Computed values

Ga2Y (C2/m); PET-OMAD-S (machine-learned potential); atomic volume: 20.4 Å³ per atom [expt.: Ga2Y (P6/mmm): volume 21.05 Å³/atom (diffraction)]